According to r2SCAN, LiCa2CuO4 (P4/mmm) has an effective mass of electrons of 1.30 mₑ.
At the r2SCAN level, La10Si3Sb3 (P-62m) shows a La 5d orbital occupancy per atom of 2.1, a DOS-weighted average of E − EF over occupied La 5d states of -1.71 eV, a La 4f orbital occupancy per atom of 0.1, a DOS-weighted average of E − EF over occupied La 4f states of -1.42 eV, a Si 3p orbital occupancy per atom of 3.0 and a DOS-weighted average of E − EF over occupied Si 3p states of -1.54 eV.
According to r²SCAN+rVV10 with HSE06 band edges, a film of Al2Ge2O7(110) on cubic CsPbBr3(110) has a band offset VBM(Al2Ge2O7) − VBM(CsPbBr3) of -3.80 eV and a band offset CBM(Al2Ge2O7) − CBM(CsPbBr3) of 0.839 eV.
At the r2SCAN level, LaAuAl3 (I4mm) shows a cell volume per atom of 20.8 Å³/atom.
At the r²SCAN with HSE06 band edges level, a Na-on-Er antisite defect in NaErS2 (R-3m) (remark: 4f levels left out) shows a (-1/-2) thermodynamic transition level above the valence band edge of 0.85 eV and a (-1/-2) thermodynamic transition level below the conduction band edge of 2.40 eV.
At the r2SCAN level, Y5PtAu4 (P4/mmm) shows an Y 4d PDOS at EF (states/eV/Y atom) of 0.62, a Pt 5d PDOS at EF (states/eV/Pt atom) of 0.22 and an Au 5d PDOS at EF (states/eV/Au atom) of 0.081.
At the r2SCAN level, VRh4Zn3 (Pmmm) shows a modulus of rigidity (G) of 72.0 GPa, a modulus of elasticity of 193 GPa, a Poisson's ratio σ of 0.34, a crystal density of 10.2 g cm⁻³, a bulk modulus (K) of 203 GPa and a universal anisotropic index of 0.98.
At the r2SCAN level, Li3Pm2TbSe6 (C2/m) shows a dNN(Li–Se) of 2.84 Å, a dNN(Tb–Se) of 2.87 Å and a dNN(Pm–Se) of 2.93 Å.
At the r2SCAN level, orthorhombic CsPbBr3 (Pnma) (+1.6% uniaxial strain along [001], other dimensions held) shows a static k value of 14.2. Measurements on unstrained CsPbBr3 (Pnma) find a static permittivity of 20.5 (MHz dielectric measurement).
According to r2SCAN, a neutral Al interstitial in CsAlC2O6 (R-3) (calculated in a cell of 40 atoms) has a M_tot per cell of 1 μB and a highest spin magnetic moment among all atomic sites of 0.391 μB.
According to r²SCAN+rVV10, (NH4)2SnCl6 (Fm-3m) has a density of states effective mass for electrons of 0.51 mₑ, an effective density of states at the conduction band edge at room temperature of 9.3e+18 per cm³, a spacing of the two lowest CBs of 2.76 eV, an effective mass of holes of 2.1 mₑ, a mh* (DOS) of 8.4 mₑ and a valence band effective density of states Nv at room temperature of 6.1e+20 per cm³.
At the PET-OMat-S (machine-learned potential) level, La2PtPdP2 (P-6m2) shows a compression modulus of 107 GPa.
According to HSE06 + spin-orbit coupling, free carriers (electrons) in lithium orthothioborate (Pnma) has a thermopower at room temperature for a doping level of 1e+18 cm⁻³ of -612 μV/K, a thermopower at room temperature for a doping level of 1e+19 cm⁻³ of -415 μV/K, a thermopower at room temperature for a doping level of 1e+20 cm⁻³ of -225 μV/K and a thermopower at room temperature for a doping level of 1e+21 cm⁻³ of -79 μV/K.
At the PBEsol level, Pd5Al (Pnma) shows an intraband plasma frequency Ωp of 4.5 eV, an rms Fermi velocity √⟨v_F²⟩ of 0.43 ×10⁶ m/s, a logarithmic average phonon frequency ω_log of 15 meV, a ħω̄_2 of 17 meV, an Eliashberg function moment 2∫ω α²F(ω) dω of 55 meV² and an energy below which phonons contribute 50% of the EPC constant λ of 15 meV.
At the r²SCAN+rVV10 level, Nb2PdTe6 (C2/m) shows an optical absorption per unit volume of a small spherical particle in water between 400 and 700 nm of 12 μm²/μm³ and an optical absorption per unit volume of a small spherical particle in water between 700 and 1350 nm of 3.7 μm²/μm³.
At the r2SCAN level, Fr2ZnGe (Cmcm) shows an average QTAIM charge of Fr of 0.65 e, an average QTAIM charge of Zn of -0.17 e and an average QTAIM charge of Ge of -1.13 e.
According to r²SCAN+rVV10 with HSE06 band edges, a film of ZnTe(111)B on CaCd2As2(0001) has a band offset VBM(ZnTe) − VBM(CaCd2As2) of -1.03 eV and a band offset CBM(ZnTe) − CBM(CaCd2As2) of 0.10 eV.
At the r²SCAN with HSE06 band edges level, the AlP(001)–Y interface (remark: this method failed a lab check: a barrier's change between two contacts on one III–V crystal; this method failed a lab check: a barrier's change between two nitrides or other such compounds on Si or Ge) shows a Schottky barrier Φn of 0.0900 eV and a Schottky barrier Φp of 2.17 eV.
At the r2SCAN level, HgHF3 (P2_1/c) shows an average Bader volume per Hg atom of 17.6 Å3, an average Bader volume per H atom of 0.8 Å3 and an average Bader volume per F atom of 14.3 Å3.
According to PBEsol, V6C5 (P3112) has a temperature coefficient of resistivity at room temperature of 0.49 % per K, an electrical resistivity at 77 K of 2.5 uOhm cm, a 8 nm wire resistivity at room temperature along the best of three axes of 69 uOhm cm, a current-weighted MFP at room temperature of 4.4 nm, a Drude relaxation time at room temperature of 18 fs and an electronic thermal conductivity from the Wiedemann–Franz law at room temperature of 13 W/(m K).
At the r²SCAN+rVV10 level, C13H12N4O3S (P21/m) shows a N 2p orbital occupancy per atom of 3.2, a nitrogen 2p band centre (filled states only, valence band top at zero) of -5.43 eV, a S 3p orbital occupancy per atom of 3.7 and a sulfur 3p band centre (filled states only, valence band top at zero) of -3.87 eV.
At the r²SCAN+rVV10 shifted to the HSE06 gap level, C16H17ClO2Sn (Cc) shows a 589 nm refractive index for polarization 18° off the c-axis of 1.73, a RI at 589 nm (along b) of 1.76 and a refractive index at 589 nm in a direction 23° from the a axis of 1.79.
According to r²SCAN shifted to the HSE06 gap, FrRb2F3 (Immm) has a direct optical absorption onset E_onset at 1 μm⁻¹ of 7.18 eV, a calculated onset energy in excess of the band gap Eg of 0.49 eV, a direct optical absorption onset E_onset at 10 μm⁻¹ of 8.17 eV, a 589 nm absorption coefficient due to k-conserving transitions of 0.00 per μm and an ideal PCE at 0.5 μm absorber thickness (direct transitions only) of 0.0 %.
According to r²SCAN + spin-orbit coupling, holes in CaHfGeO5 (C2/c) has a thermopower at 600 K for a doping level of 1e+18 cm⁻³ of 761 μV/K, a thermopower at 600 K for a doping level of 1e+19 cm⁻³ of 563 μV/K, a thermopower at 600 K for a doping level of 1e+20 cm⁻³ of 365 μV/K and a thermopower at 600 K for a doping level of 1e+21 cm⁻³ of 171 μV/K.